First-principles data

Calculations on wolframite-type magnesium molybdate with HSE06 yield a static dielectric constant of 14.8. In the lab, MgMoO4 (C2/m) shows a static permittivity of 7 (polycrystal, microwave measurement).